Simulation summary

We ran hybrid DFT (HSE06) on C22H14N4O4 in P-1 and found that its calculated least direct gap is 1.98 eV and its calculated band gap with spin-orbit coupling is 1.98 eV.

When Sc2TiSe4 (scandium titanium selenide) in C2/m is calculated with DFT (r2SCAN), the formation energy is -1.75 eV/atom.

When intermetallic Li2YTl in Fm-3m is calculated with DFT (r2SCAN), the permittivity at 633 nm (ε1) is 8.4 and the permittivity at 633 nm (ε2) is 16.

Measurements on BaO3Ti (P4mm) find a highest zone-centre phonon of 520 cm⁻¹ (tetragonal perovskite, powder, 300 K, Raman spectroscopy). We ran DFT (r2SCAN) on tetragonal BaO3Ti in P4mm (remark: has imaginary modes; without LO-TO splitting) and found that its highest zone-center phonon is 552 cm-1.

When ordered LaAu2Ga0.5Al1.5 in P-4m2 is calculated with DFT (r2SCAN), the electrons per atom (filled shells, Ga 4s) is 1.2, the band centre from the Fermi level (filled shells, Ga 4s) is -6.57 eV, the electrons per atom (filled shells, Ga 4p) is 2.3, the band centre from the Fermi level (filled shells, Ga 4p) is -3.10 eV, the electrons per atom (filled shells, Al 3p) is 2.3 and the band centre from the Fermi level (filled shells, Al 3p) is -2.97 eV.

We ran r2SCAN + SOC on holes in Mg2Al2Se5 in P-3m1 and found that its Seebeck coefficient at 900 K (doping 1e+18 per cm³) is 670 μV/K, its Seebeck coefficient at 900 K (doping 1e+19 per cm³) is 472 μV/K, its Seebeck coefficient at 900 K (doping 1e+20 per cm³) is 286 μV/K and its Seebeck coefficient at 900 K (doping 1e+21 per cm³) is 143 μV/K.

We ran r2SCAN+rVV10 on Fd-3m YIr2(111) on Pm-3m MgAg(111) and found that its work of separation is 3.05 J/m², its shortest distance across is 2.63 Å and its contact potential is 0.0784 eV.

We ran hybrid DFT (HSE06) on ClNdO3Ti in C2/m (remark: 4f moments left out) and found that its magnetic moment is 0.00 μB/atom.

We ran r2SCAN+rVV10 on Fm-3m MgS(100) on R-3m Ge4As2Te7(0001) and found that its work of separation is 0.34 J/m², its shortest distance across is 3.27 Å and its interface dipole is 0.11 eV.

We ran DFT-PBEsol on ClLiSeZn in R3m and found that its lowest optical phonon at the zone centre (negative if imaginary) is 64.20 cm⁻¹, its mean lattice thermal conductivity at 300 K is 8.272 W/(m K), its lattice thermal conductivity across the c axis at 300 K is 10.33 W/(m K), its lattice thermal conductivity along the c axis at 300 K is 4.154 W/(m K), its mean lattice thermal conductivity at 300 K with a single isotope of each element is 8.575 W/(m K) and its mean electronic relative permittivity is 4.587.

We ran DFT (r2SCAN) on an isolated Mn impurity in eta2-AlCu (remark: it replaces Cu) and found that its heat of solution at saturation is 0.55 eV, its change of volume is 2.6 Å³ per solute atom and its solute moment is 2.9 μB.

When C8H8O2S2 in P-1 is calculated with r2SCAN+rVV10, the energy above hull is 216 meV/atom, the cohesive energy is 4.78 eV/atom and the density is 1.66 g/cm³.